Compound, Space group, System, Theory, Remark, Energy of formation [eV per atom], measured
xenotime yttrium phosphate, I4_1/amd, -, HSEsol, -, -3.29, -
GePb3C3Sn, Pmm2, -, DFT (LDA), doubtful: it includes the strain energy of another functional's geometry, 1.16, -
Ni3Sn4, C2/m, -, r2SCAN+rVV10, -, -0.21, formation enthalpy = -168 kJ/mol
TlLu17Ga18O54, P3m1, -, DFT-r2SCAN, -, -2.88, -
EuGaTeO6, P-31c, -, DFT-r2SCAN, -, -2.04, -
Fe2Pt9In, P4/mmm, -, DFT-r2SCAN, -, -0.34, -
Au5Bi2Sb4, C2/c, -, r2SCAN+D4, -, 0.02, -
SrB2SiS6, P1, -, vdW-DF3-opt1, -, -1.02, -
FeAuBr3Cl, P1, -, r2SCAN+U+rVV10, -, -0.48, -
Ca4Pd4Ga3, C2/c, -, DFT-r2SCAN, -, -0.79, -
Ti2Pd5Pt5, C2/m, -, DFT-r2SCAN, -, -0.60, -
MnCr2CuN, P4/mmm, -, DFT-HSE06, -, -0.05, -
V5W3Pd4, I4mm, I4mm order with 50% unlike pairs, PET-OMat-S (machine-learned potential), -, -0.04, -
PtIn5, I4/mcm, -, DFT-HSE06, doubtful: it includes the strain energy of another functional's geometry, -0.28, -
Pt2AuSn4, R-3m, -, BEEF-vdW, doubtful: it includes the strain energy of another functional's geometry, -0.34, -
Mg3ZnSeSTe2, Pmm2, "(1,1) superlattice", DFT-PBEsol, -, -0.91, -
CaGa6Te10, C2, -, r2SCAN+rVV10, -, -0.57, -
Nb4Mo2Ga3C3, C2/c, -, DFT-r2SCAN, -, -0.46, -
rhombohedral chromium(III) sulfide, -, -, DFT-r2SCAN, -, -1.04, Cr2S3 (phase not stated): formation enthalpy = -110 kcal/mol (298 K)
Ta2Nb3Ge, Cmmm, -, PET-OMat-S (machine-learned potential), -, -0.13, -
La3Tl3S3TeSe2, Cm, -, DFT-r2SCAN, -, -1.66, -
SmZn5, P6/mmm, -, DFT-r2SCAN, -, -0.36, -
tantalum hemicarbide (Ta2C), Fd-3m, -, rMS-RPBEl, -, -0.46, Ta2C (P-3m1): formation enthalpy = -203 kJ/mol (298 K)
tungsten triselenide (WSe3), Cmcm, -, rVV10, -, 0.07, -